First-principles data

CuZnGaSe₃ (space group Cm, monoclinic), at 300 K by r²SCAN => median free path (heat carriers) 130 nm, median speed (heat carriers) 2.4 km/s, median lifetime (heat carriers) 54 ps
Cs₂HfI₆ (space group Fm-3m, cubic) by GGA-PBEsol => volume 43 Å³ per atom; vs experiment: volume = 43.46 Å³/atom (diffraction)
RbGd₂CuSe₄ (space group Cmcm, orthorhombic) by r2SCAN+rVV10 => vibrational free energy (50 K) 22 meV/atom, vibrational free energy (100 K) 16 meV/atom, vibrational free energy (200 K) -10 meV/atom, vibrational free energy (298 K) -47 meV/atom, vibrational free energy (600 K) -206 meV/atom, vibrational free energy (1000 K) -475 meV/atom
Au4Sn3Bi (space group Cmmm) by r²SCAN => elastic constant (C44) 1.9 GPa, elastic constant (C55) 56.8 GPa, elastic constant (C66) 2.4 GPa
Y₂Pt₃Ge₅ (space group Cmc2₁, orthorhombic) by r²SCAN => volume 18 Å³ per atom
LaGaO₃ (space group Pm-3m, cubic), holes by HSE06 + spin-orbit coupling => Seebeck coefficient at 300 K (doping 1e+18 per cm³) 820 μV/K, Seebeck coefficient at 300 K (doping 1e+19 per cm³) 622 μV/K, Seebeck coefficient at 300 K (doping 1e+20 per cm³) 427 μV/K, Seebeck coefficient at 300 K (doping 1e+21 per cm³) 248 μV/K
eitelite Na₂Mg(CO₃)₂ by GGA-PBEsol => isotropic shear modulus 37.2 GPa, isotropic Young's modulus 94.6 GPa, isotropic Poisson's ratio 0.272, elastic constant C11 174 GPa, elastic constant C12 46.8 GPa, elastic constant C13 29.4 GPa
Ag₇Au₃Al (space group P3m1, trigonal) by r²SCAN => mean interband ε2 from 800 to 2500 nm 50
Hf₂₇P₁₆ (space group Immm, orthorhombic) by r²SCAN => mean Bader charge (Hf) 1.12 e, mean Bader charge (P) -1.90 e
MnSe(100) covered by TiSi₂(111) [Fddd] by r2SCAN+rVV10 (remark: this method failed a lab check: work of separation) => work of separation 0.62 J/m²
CaP (space group P-62m), C on P's site, site 2e at 0 0 0.3 by r2SCAN with HSE06 band edges => zero phonon line (hole capture at charge -1) 0.79 eV, relaxation energy (hole capture at charge -1) 0.34 eV, mean phonon energy (hole capture at charge -1) 39 meV, lower bound on the Huang Rhys factor (hole capture at charge -1) 8.6, classical barrier to nonradiative capture (hole capture at charge -1) 0.15 eV, emission peak if radiative (hole capture at charge -1) 0.46 eV
EuNi₃N₃ (space group P4/nmm, tetragonal) by r²SCAN (remark: the magnetic order is undecided) => largest atomic moment 6.48 μB, magnetisation 0.47 T, size of the spin polarisation at Fermi level 87 %, lead of parallel spins over the best other order -35 meV per magnetic atom
Cu₂HgSiSe₂Te₂ (space group Aem2, orthorhombic) by r2SCANh => median energy of the optical transitions 4.237 eV
PdTaF₆ (space group C2/m, monoclinic) by r2SCAN+rVV10 shifted to the HSE06 gap => onset of direct absorption at 1 per μm 3.45 eV, computed onset above band gap 0.02 eV, onset of direct absorption at 10 per μm 4.61 eV, direct absorption at 589 nm 0.00 per μm, efficiency of an ideal solar cell 0.5 μm thick by direct absorption 0.4 %
C₂₄H₃₄O₂S₂ (space group P-1, triclinic) by r2SCAN+rVV10 => electron effective mass 8.70 electron masses
half-Heusler YPdBi (space group F-43m) by HSE06 + spin-orbit coupling => undoped Seebeck coefficient with scattering by density of states (300 K) 219 μV/K, undoped Seebeck coefficient with scattering by density of states (600 K) 138 μV/K, undoped Seebeck coefficient with scattering by density of states (900 K) 109 μV/K